film of Cu2O (110) [Pn-3m] on InP (110) [F-43m] by r2SCAN+rVV10 -> minimum distance across the interface d_min 2.21 angstrom
BaSi2 in #194, cell parameters taken from SrSi2 by r2SCAN+SOC -> N(E) within ~0.4 eV of EF 0.306 states/eV per atom
MgCaSb in #139, ε_[001] = -3%, uniaxial by r2SCAN -> strain averaged over the two transverse directions 0.449 %
AlCsCl4 in #62 by r2SCAN+rVV10 -> number of 5p electrons per cesium atom in filled states 6.0, VBM-referenced center of mass of the occupied Cs 5p partial DOS -5.54 eV, number of 3p electrons per aluminum atom in filled states 1.5, number of 3p electrons per chlorine atom in filled states 5.5, VBM-referenced center of mass of the occupied Cl 3p partial DOS -1.14 eV
Sc3O2F5 in #62, at 600 kelvin by r2SCAN -> median mean free path of heat carriers 5.1 nm, median group velocity of heat-carrying phonons 3.6 km s⁻¹, τ_median of heat-conducting phonons 1.3 ps
Ca2SCl2 in #166 by r2SCAN+rVV10 shifted to the HSE06 gap -> direct optical absorption onset E_onset at 1 μm⁻¹ 5.43 eV, theoretical absorption edge offset above Eg 0.57 eV, direct optical absorption onset E_onset at 10 μm⁻¹ 5.46 eV, direct contribution to the absorption coefficient at 589 nm 0.00 per μm, maximum theoretical PV efficiency for a 0.5-micrometer-thick absorber (direct absorption only) 0.0 %
LaOSe in #139 by HSE06 -> average volume per atom 22 A^3/atom
HgSnSe2, sheet by PBEsol -> mean 2D Young's modulus 25.81 N/m
GaGeI in Cmcm by r2SCAN+rVV10 -> ΔHf -0.3 eV per atom
IrY2CaO6 in #14 by r2SCAN shifted to the HSE06 gap -> refractive index at 30° from [001] at a wavelength of 589 nm 1.93, RI at 589 nm (vibration direction 32° from b) 2.06, refractive index at 589 nm nearly parallel to a* 2.18
NbRh in P4/mmm by r2SCAN -> optical reflectivity R at 450 nm 62 %, optical reflectivity R at 550 nm 65 %, optical reflectivity R at 633 nm 61 %, optical reflectivity R at 650 nm 60 %
AlLiNa2F6 in #14 by r2SCAN+rVV10 -> average volume per atom 10 A^3/atom; vs observed: volume = 10.63 Å³/atom (293 K, diffraction)
Pd15TaMg4 in #123 by r2SCAN -> interband ε2 averaged over 800–2500 nm 47
CsBH4 in #216 by rev-vdW-DF2 -> average volume per atom 16 A^3/atom
SnNiTeO6 in #163 by r2SCAN+U -> effective hole mass parallel to the ab plane 3.5 m_e, hole effective mass along the c axis 13 m_e
film of PtSe2 (0001) [P-3m1] on Hf5Ge3 (10-10) [P6_3/mcm] by r2SCAN+rVV10 -> work per unit area to separate the interface into two free surfaces 2.27 J m-2, minimum distance across the interface d_min 2.56 angstrom, ΔΦ (PtSe2 relative to Hf5Ge3) 1.12 eV